DFT results

1. AuIn2Sn2Sb in R-3m, (11-20) surface, 10.8 Å film: r2SCAN+SOC (remark: doubtful) density of states N(E) averaged over approximately EF ± 0.2 eV 0.485 states/eV per atom
2. Au2PdIn in I4/mmm: optB88-vdW density of states N(E) averaged over approximately EF ± 0.2 eV 0.356 states/eV per atom, mean carrier speed at the Fermi energy 10.01 10⁵ m/s
3. VCuAl2 in P4/mmm: WC density of states N(E) averaged over approximately EF ± 0.2 eV 0.408 states/eV per atom, mean carrier speed at the Fermi energy 3.767 10⁵ m/s
4. CaZn3Ga in I4mm, on the lattice of SrZn3Ga: PBEsol density of states N(E) averaged over approximately EF ± 0.2 eV 0.409 states/eV per atom, isotropically averaged Drude plasma energy 6.268 eV, intraband plasma frequency ωp (E ∥ ab) 6.036 eV, intraband plasma frequency ωp (E ∥ c) 6.707 eV, product of resistivity and electron mean free path, averaged over directions 11.03 10⁻¹⁶ Ω m², basal-plane ρλ 11.04 10⁻¹⁶ Ω m²
5. delta-tungsten mononitride, +2% biaxial strain in the (10-10) plane: r²SCAN density of states N(E) averaged over approximately EF ± 0.2 eV 0.524 states/eV per atom, mean carrier speed at the Fermi energy 7.038 10⁵ m/s, E(ε) − E(0) 20.10 meV/atom, mean in-plane normal stress in the tension-positive convention 15.25 GPa
6. NbNiCuAl in P-6m2: HSE06 density of states N(E) averaged over approximately EF ± 0.2 eV 0.308 states/eV per atom
7. LuFe2Si2 in I4/mmm, (100) surface, 5.8 Å film: HSE06 density of states N(E) averaged over approximately EF ± 0.2 eV 0.286 states/eV per atom, spin polarisation of the electronic states near the Fermi level 37.95 %, maximum site-projected spin moment 2.693 μ_B
8. TaNbSiGe in Pmm2: r²SCAN density of states N(E) averaged over approximately EF ± 0.2 eV 0.372 states/eV per atom, mean carrier speed at the Fermi energy 6.875 10⁵ m/s, isotropically averaged Drude plasma energy 5.744 eV, product of resistivity and electron mean free path, averaged over directions 11.88 10⁻¹⁶ Ω m²
9. (100) Sr2PbGe2 surface in Cmmm, 6.0 Å film: rev-vdW-DF2 density of states N(E) averaged over approximately EF ± 0.2 eV 0.853 states/eV per atom
10. Y2HfN3 in I4/mmm: rMS-RPBEl density of states N(E) averaged over approximately EF ± 0.2 eV 0.178 states/eV per atom
11. HfAg in P4/nmm, +2.25% shear strain between [100] and [001]: r²SCAN density of states N(E) averaged over approximately EF ± 0.2 eV 0.518 states/eV per atom, mean carrier speed at the Fermi energy 4.766 10⁵ m/s, E(ε) − E(0) 2.310 meV/atom, τ_shear 1.703 GPa
12. A15 Mo3Al in Pm-3n: r2SCAN+rVV10 density of states N(E) averaged over approximately EF ± 0.2 eV 0.436 states/eV per atom
13. AgAuIn2 in P-3m1, on the lattice of PdAuIn2: HSE06 density of states N(E) averaged over approximately EF ± 0.2 eV 0.350 states/eV per atom, mean carrier speed at the Fermi energy 11.96 10⁵ m/s
14. V8Ru in I4/mmm: r²SCAN density of states N(E) averaged over approximately EF ± 0.2 eV 1.201 states/eV per atom
15. Hf2InS in R3m: r²SCAN density of states N(E) averaged over approximately EF ± 0.2 eV 0.538 states/eV per atom, mean carrier speed at the Fermi energy 3.359 10⁵ m/s, isotropically averaged Drude plasma energy 3.051 eV, intraband plasma frequency ωp (E ∥ ab) 3.388 eV, intraband plasma frequency ωp (E ∥ c) 2.229 eV, product of resistivity and electron mean free path, averaged over directions 20.61 10⁻¹⁶ Ω m²
16. SrCuAsF in P4/nmm: PBEsol density of states N(E) averaged over approximately EF ± 0.2 eV 0.364 states/eV per atom, isotropic shear modulus μ (Hill approximation) 31.79 GPa, Young's modulus (Voigt–Reuss–Hill average) 82.40 GPa, C11 126.0 GPa, C12 37.47 GPa, C13 53.26 GPa
17. Fe3Al in Fm-3m: TM density of states N(E) averaged over approximately EF ± 0.2 eV 0.874 states/eV per atom, mean carrier speed at the Fermi energy 2.576 10⁵ m/s, spin polarisation of the electronic states near the Fermi level -50.17 %, maximum site-projected spin moment 2.339 μ_B; vs observed: ordered moment = 2.18 μB (for Fe)
18. ScS (scandium monosulfide) in P-6m2: PBEsol density of states N(E) averaged over approximately EF ± 0.2 eV 1.331 states/eV per atom, mean carrier speed at the Fermi energy 2.244 10⁵ m/s, isotropically averaged Drude plasma energy 3.932 eV, intraband plasma frequency ωp (E ∥ ab) 4.113 eV, intraband plasma frequency ωp (E ∥ c) 3.543 eV, product of resistivity and electron mean free path, averaged over directions 9.195 10⁻¹⁶ Ω m²
19. Nb2FeIr in P4/mmm: LDA density of states N(E) averaged over approximately EF ± 0.2 eV 1.189 states/eV per atom, mean carrier speed at the Fermi energy 3.960 10⁵ m/s, spin polarisation of the electronic states near the Fermi level -24.34 %, maximum site-projected spin moment 1.031 μ_B
20. Ta3Mo in P4/nmm: optB88-vdW density of states N(E) averaged over approximately EF ± 0.2 eV 1.094 states/eV per atom
21. Cu3Au-type TiIr3, at 6 GPa: WC density of states N(E) averaged over approximately EF ± 0.2 eV 0.669 states/eV per atom, mean carrier speed at the Fermi energy 4.937 10⁵ m/s
22. W2SeTe3 in Pm, +2.25% biaxial strain in the (001) plane: mBEEF density of states N(E) averaged over approximately EF ± 0.2 eV 0.197 states/eV per atom
23. V4PtZn in P4/mmm: LDA (VWN) density of states N(E) averaged over approximately EF ± 0.2 eV 1.047 states/eV per atom
24. HfAu5Al4 in P4/mmm: r²SCAN density of states N(E) averaged over approximately EF ± 0.2 eV 0.377 states/eV per atom
25. Pb2MgSn2S5 in R-3m: PBEsol density of states N(E) averaged over approximately EF ± 0.2 eV 0.028 states/eV per atom
26. ScVB4 in P6/mmm: r²SCAN density of states N(E) averaged over approximately EF ± 0.2 eV 0.196 states/eV per atom, isotropically averaged Drude plasma energy 3.883 eV, intraband plasma frequency ωp (E ∥ ab) 4.304 eV, intraband plasma frequency ωp (E ∥ c) 2.858 eV, product of resistivity and electron mean free path, averaged over directions 17.09 10⁻¹⁶ Ω m², basal-plane ρλ 13.78 10⁻¹⁶ Ω m²
27. (100) TaCo2Al5 surface in I4/mmm, 3.9 Å film: PBEsol density of states N(E) averaged over approximately EF ± 0.2 eV 0.988 states/eV per atom, spin polarisation of the electronic states near the Fermi level -21.45 %, maximum site-projected spin moment 0.566 μ_B
28. Sn2PbSi in P-6m2: r2SCAN+SOC density of states N(E) averaged over approximately EF ± 0.2 eV 0.168 states/eV per atom
29. CaFeO3 (calcium ferrate(IV)) in Pm-3m, on the lattice of BaFeO3: r²SCAN density of states N(E) averaged over approximately EF ± 0.2 eV 0.128 states/eV per atom, maximum site-projected spin moment 3.461 μ_B; vs observed: CaFeO3 (Pnma): ordered moment = 3.5 μB (for Fe, the larger of two Fe moments, in a spiral model, at 15 K, by neutron diffraction, on a powder)
30. CrNiCo4Al2 in R-3m: AM05 density of states N(E) averaged over approximately EF ± 0.2 eV 1.122 states/eV per atom, spin polarisation of the electronic states near the Fermi level 26.60 %, maximum site-projected spin moment 1.367 μ_B
31. MoRh2 in Cmcm, on the lattice of MoPd2: HSE06 density of states N(E) averaged over approximately EF ± 0.2 eV 0.658 states/eV per atom
32. (10-10) LaScNi2Ga2 surface in P-3m1, 3.7 Å film: HSE06 density of states N(E) averaged over approximately EF ± 0.2 eV 0.640 states/eV per atom